Calculated properties

According to r2SCAN, NaBBr4 in I-42m, no. 121 has a formation energy per atom of -0.97 eV/atom.
According to PBE, CsSn2Ta3O10 in Amm2 has a net spin moment of 0.00 μ_B/atom.
According to PBEsol on HSE06 bands + spin-orbit coupling, α-Zr2N2S ((0001)-plane biaxial strain: +2%) has a directionally averaged electron mobility at 300 K of 180.0 cm²/(V s), an average electron mobility in the strained plane at 300 K of 212.5 cm²/(V s), an electron drift mobility at 300 K, perpendicular to the strain plane of 114.9 cm²/(V s), a μh (300 K, directional average) of 177.6 cm²/(V s), an in-plane averaged hole mobility μh (strained plane, T = 300 K) of 164.2 cm²/(V s) and a μp normal to the strained plane at 300 K of 204.3 cm²/(V s).
At the PBE level, Nb7B4C4 in Immm shows a D_calc of 7.48 g/cm3, an energy above the lowest-energy combination of other phases of -13 meV atom⁻¹, a cohesive energy of 7.71 eV/atom and a DOS at the Fermi level of 0.21 per eV per atom.
At the r2SCAN+rVV10 level, calcium dihydroxide-II shows a formation energy per atom of -2.04 eV/atom. As measured, Ca(OH)2 (P-3m1) has a formation enthalpy of -986.09 kJ/mol (single crystal, 298.15 K, solution calorimetry).
At the r2SCAN+U level, Cs2FeSiO4 in Pc, no. 7 shows a D_calc of 4.92 g/cm3 and an energy above the lowest-energy combination of other phases of 16 meV atom⁻¹.
At the r2SCAN level, TaW in Fd-3m shows a D_calc of 18.07 g/cm3, a cohesive energy of 8.03 eV/atom and a DOS at the Fermi level of 0.73 per eV per atom.
At the PBEsol level, wurtzite AlN in P63mc (+3% uniaxial strain along [11-20], other dimensions held) shows an average nearest-neighbor distance of 1.908 Å, a shortest N nearest-neighbour distance of 1.908 Å and a longest N–neighbour distance in the first coordination sphere of 1.918 Å.
According to r2SCAN, β-lithium metatitanate (temperature: 300) has a LTC in the direction of easiest heat flow at 300 K from the phonon Boltzmann equation at the r2SCAN level of 3.41 W m-1 K-1, a Tr(κL)/3 of the isotopically pure material at 300 K (BTE, r2SCAN functional) of 3.00 W m-1 K-1, a four-phonon scattering rate of heat-carrying phonons normalized to their total rate at 300 K (Boltzmann equation, r2SCAN functional) of 22 % and a phonon MFP at 50% of cumulative κL at 300 K from the Boltzmann transport equation with r2SCAN of 8.1 nm.
According to RPBE, LiSn3 in F-43m, no. 216 (compare: mixture) has a volume calculated with the RPBE functional of 31.09 Å³ per atom and a RPBE formation energy of -0.095 eV/atom.
At the an independent-particle absorption spectrum (r2SCAN, shifted to HSE06's gap) level, SbBO3 in P2_1, no. 4 (gap: HSE06, wavelength: 589, thickness: 500) shows a Vd of 26.0.
According to r2SCAN, NaO3F in P2_13, no. 198 has a theoretical smallest valence-to-conduction band gap at the same k-point of 3.315 eV.
At the RPBE level, the Pt/Ni/Ru(0001) surface (T = 25 °C, p = 1 Pa) shows a minimum energy change for swapping with a second-layer atom of 0.44 eV, an activation energy of the reaction between O and H atoms of 0.83 eV and an OH + H reaction barrier of 0.24 eV.
According to r2SCAN, V3O5(OH) in Pmn2_1, no. 31 has a formation energy per atom of -2.41 eV/atom.
At the PBEsol level, alpha-diplatinum silicide shows a softest optical mode frequency at q = 0 (negative if unstable) of 136.6 1/cm, an ab-plane electron-phonon resistivity at 300 K of 4.698 micro-ohm cm, a 300 K lattice-scattering resistivity along c of 3.502 micro-ohm cm, an electron-phonon coupling strength λ of 0.262 and a conduction-electron mean free path at 300 K of 35.88 nm. Experiment gives Pt2Si (I4/mmm) a resistivity of 35.2 μΩ cm (film, 295 K, four-point probe).
At the r2SCAN+rVV10 level, ThSbTe in P4/nmm, no. 129 shows a net spin moment of 0.00 μ_B/atom.